{"compound": "Mg2Pt3O8", "space_group": "C2/m", "system": "at 300 K", "method": "DFT (r2SCAN)", "v_median of heat carriers along the axis of largest κ [km/s]": 2.6, "median phonon scattering time for heat-carrying modes in the direction of best heat conduction [ps]": 39}
{"compound": "HfZrAu2Ge4", "space_group": "P4mm", "method": "DFT (r2SCAN)", "absolute value of the nuclear quadrupole coupling constant of zirconium [MHz]": 1.86, "frequency of the uppermost Zr NQR line [MHz]": 0.559}
{"compound": "Rb2SrNb6Cl18", "space_group": "R-3", "method": "r2SCAN+rVV10", "calculated bandgap energy [eV]": 1.20}
{"compound": "LaGeSbO6", "space_group": "P312", "method": "Boltzmann equation in r2SCAN", "off-diagonal fraction κ_OD/κ_L at 300 K (BTE, r2SCAN) [%]": 2.46, "ratio of maximum to minimum directional lattice thermal conductivity at 300 K from the Boltzmann transport equation with the r2SCAN functional": 1.33, "lattice thermal conductivity along the least conductive direction at 300 K (BTE, r2SCAN) [W/m-K]": 7.58, "average phonon linewidth-to-frequency ratio at 300 K from the Boltzmann transport equation with r2SCAN [%]": 1.15, "average κ_L (r2SCAN, 300 K) [W/m-K]": 9.24}
{"compound": "Gd2Mo2O7", "space_group": "I41/a", "method": "r2SCAN+U", "relative change in cell parameter a (%) for a relative volume change of 1%": 0.33, "percent c-axis strain at 1% volumetric strain": 0.34}
{"compound": "TiZrB2", "space_group": "Amm2", "system": "on the lattice of TiTaB2", "method": "hybrid DFT (HSE06)", "calculated bandgap energy [eV]": 0.00}
{"compound": "C14H13AgF6N5P", "space_group": "P-1", "method": "r2SCAN+rVV10", "bulk modulus B [GPa]": 17}
{"compound": "cubic ScNiSb(110)/cubic BeSe(110) junction", "method": "r2SCAN+rVV10", "ideal work of separation [J/m^2]": 0.783, "shortest distance across the interface [Å]": 2.25, "interface dipole potential step ΔV [eV]": -0.534}
{"compound": "SrPtO3", "space_group": "Imma", "system": "+2% biaxial strain in the (100) plane", "method": "MACE-MPA-0 (machine-learned potential)", "frequency of the lowest Γ-point optical mode (negative values denote imaginary frequencies) [cm⁻¹]": 74.85}
{"compound": "GaP", "method": "MS2", "modulus of elasticity in shear (isotropic) [GPa]": 56.9, "isotropic Young's modulus [GPa]": 140, "Poisson's ratio (polycrystalline average)": 0.229, "single-crystal elastic constant C11 [GPa]": 139, "single-crystal elastic constant C12 [GPa]": 59.3, "single-crystal elastic constant C13 [GPa]": 59.3, "measured": "shear modulus 55.3 GPa (isotropic average of measured elastic constants), Young's modulus 140 GPa, Poisson's ratio 0.31 (single crystal), C11 140.5 GPa (quoted from Yogurtcu et al. 1981), C12 62.5 GPa (cubic, single crystal)"}
{"compound": "Na2Ni3(PO4)2(OH)2", "space_group": "C2/m", "method": "r2SCAN+U and HSE06", "wavenumber of the most intense infrared band [cm⁻¹]": 3487, "infrared intensity I_IR of the strongest IR-active phonon [km/mol]": 4019, "total IR intensity [km/mol]": 13455, "highest infrared-active longitudinal optical mode frequency [cm⁻¹]": 3541}
{"compound": "CaAuIn5", "space_group": "P4/mmm", "method": "DFT (r2SCAN)", "closest Au–In contact distance [Å]": 2.87, "shortest In–In bond length [Å]": 3.14, "closest Ca–In contact distance [Å]": 3.25}
{"compound": "single-layer Sb2Te3 contacted by Mo(111)", "method": "r2SCAN+rVV10", "remark": "the sheet didn't stay whole", "unrelaxed interfacial cleavage energy [J/m^2]": 2.41, "out-of-plane spacing between the 2D layer and the electrode [Å]": 1.77, "WF of the contact [eV]": 3.99, "vacuum-level shift ΔE_vac upon sheet adsorption [eV]": 0.164}
{"compound": "Ca2Ni3ZnSi4", "space_group": "P-4m2", "method": "DFT (r2SCAN)", "formation enthalpy [eV per atom]": -0.56}
{"compound": "Rh5Zn2SiB2", "space_group": "P4/mbm", "method": "DFT (r2SCAN)", "number of electrons in occupied 4d states per Rh atom": 8.4, "centre of gravity of the occupied Rh 4d states with respect to the Fermi energy [eV]": -3.37, "number of electrons in occupied 3d states per Zn atom": 10, "centre of gravity of the occupied Zn 3d states with respect to the Fermi energy [eV]": -7.54, "number of electrons in occupied 3p states per Si atom": 2.7, "centre of gravity of the occupied Si 3p states with respect to the Fermi energy [eV]": -4.90}
{"compound": "C10H24BrN2NaO5", "space_group": "C2", "method": "r2SCAN+rVV10 and r2SCAN", "position of the strongest Raman peak [cm⁻¹]": 3041, "percentage of the total Raman spectral area in the strongest line": 19, "Raman efficiency (strongest line) [×10⁻⁹ per cm per sr]": 99, "combined scattering efficiency of all Raman-active modes [×10⁻⁹ per cm per sr]": 510, "average electronic permittivity ε_el": 2.51}
{"compound": "LuUO4", "space_group": "R-3m", "method": "r2SCAN+U", "electric field gradient V_zz at Lu [×10²¹ V/m²]": -7.71, "EFG asymmetry parameter η at the Lu site": 0.55, "absolute value of the nuclear quadrupole coupling constant of lutetium [MHz]": 650, "frequency of the uppermost Lu NQR line [MHz]": 135}
{"compound": "Mn2FeGa", "space_group": "F-43m", "system": "-3% biaxial strain in the (001) plane", "method": "PBEsol+SOC", "DOS within ~0.2 eV of E_F [states/eV per atom]": 1.459, "maximum spin magnetic moment on a single atom [μ_B]": 1.818, "largest magnitude of the atomic orbital moment μ_L [μ_B]": 0.065}
{"compound": "ordered WS0.25Se1.75", "space_group": "P3m1", "method": "r2SCAN+rVV10", "volume [Å³/atom]": 20.6}
{"compound": "Ni2CuGe4", "space_group": "R-3m", "method": "DFT (r2SCAN)", "stiffness coefficient c11 [GPa]": 177, "stiffness coefficient c12 [GPa]": 101, "stiffness coefficient c13 [GPa]": 78.4, "stiffness coefficient c33 [GPa]": 217, "stiffness coefficient c44 [GPa]": 50.6, "stiffness coefficient c14 [GPa]": -0.8}
{"compound": "Pd(111)", "method": "the study of adsorption in BEEF-vdW (on RPBE's structures)", "BEEF-vdW ensemble uncertainty in the H adsorption energy [eV]": 0.10, "BEEF-vdW ensemble uncertainty in the S adsorption energy [eV]": 0.23, "spread of the difference between the H* and S* binding energies across the BEEF-vdW ensemble [eV]": 0.15}
{"compound": "Ce2MnN3", "space_group": "Immm", "method": "DFT (r2SCAN)", "square root of the per-axis mean-square displacement (MSD) of Ce at 0 K [Å]": 0.030, "square root of the per-axis mean-square displacement (MSD) of Mn at 0 K [Å]": 0.037, "square root of the per-axis mean-square displacement (MSD) of N at 0 K [Å]": 0.058}
{"compound": "Tl2MnBrCl3", "space_group": "Immm", "method": "r2SCAN+U+rVV10", "closest Mn–Cl contact distance [Å]": 2.48, "closest Mn–Br contact distance [Å]": 2.62, "closest Tl–Cl contact distance [Å]": 3.07}
{"compound": "Sr2NbN3", "space_group": "C2/c", "method": "hybrid DFT (HSE06)", "a [Å]": 6.013, "length of lattice vector b [Å]": 11.23, "lattice parameter c [Å]": 12.55, "density [g/cm³]": 4.864, "average distance from each atom to its closest neighbor [Å]": 2.140, "lattice parameter β (conventional cell) [°]": 92.38, "measured": "a = 5.986, b = 11.227, c = 12.546 Å (cell quoted from ICSD 51028, on the paper's own axes)"}
{"compound": "Nb6GaGe", "space_group": "Pm-3", "method": "DFT (r2SCAN)", "formation enthalpy [eV per atom]": -0.28}
{"compound": "BiZrGe2O8", "space_group": "I-4m2", "method": "DFT (r2SCAN)", "ratio of absorption cross-section to particle volume for a small sphere suspended in water at wavelengths of 400 to 700 nm [μm²/μm³]": 8.2, "ratio of absorption cross-section to particle volume for a small sphere suspended in water at wavelengths of 700 to 1350 nm [μm²/μm³]": 13}
{"compound": "Sc12TiAl3", "space_group": "P4/mmm", "system": "neutral antisite Ti on the Al sublattice (Ti_Al) (site 2 of 2), 32-atom cell", "method": "DFT (r2SCAN)", "DOS within ~0.4 eV of E_F [states/eV per atom]": 1.308}
{"compound": "Ba2Ag3AuGa4", "space_group": "P-4m2", "method": "DFT (r2SCAN)", "electric field gradient V_zz at Ba [×10²¹ V/m²]": 0.59, "absolute value of the nuclear quadrupole coupling constant of barium [MHz]": 3.39, "frequency of the uppermost Ba NQR line [MHz]": 1.69}
{"compound": "Zr2Pt2GaSb", "space_group": "I-42d", "method": "DFT (r2SCAN)", "modulus of elasticity in shear [GPa]": 65.0, "modulus of elasticity in tension [GPa]": 170, "Poisson's coefficient ν": 0.31, "density [g/cm³]": 10.2, "bulk modulus under hydrostatic loading [GPa]": 146, "elastic anisotropy (universal index)": 0.14}
{"compound": "InGeO3", "space_group": "P-31m", "method": "DFT (r2SCAN)", "absolute value of the nuclear quadrupole coupling constant of germanium [MHz]": 29.0, "frequency of the uppermost Ge NQR line [MHz]": 4.84, "electric field gradient V_zz at O [×10²¹ V/m²]": 10.1, "EFG asymmetry parameter η at the O site": 0.74, "absolute value of the nuclear quadrupole coupling constant of oxygen [MHz]": 6.24, "frequency of the uppermost O NQR line [MHz]": 1.72}
{"compound": "single-layer ZrS3 contacted by Mo(110)", "method": "r2SCAN+rVV10 with HSE06 band edges", "remark": "the sheet didn't stay whole; this method failed a lab check: a barrier's change between two contacts, against spectra", "electron injection barrier [eV]": -0.015, "hole injection barrier [eV]": 2.039}
{"compound": "K2H7P3O9", "space_group": "P-1", "method": "DFT (r2SCAN)", "hole effective mass m_h* at 15° from [001] [m0]": 6.8, "hole effective mass at 15° from the normal to the bc plane [m0]": 20}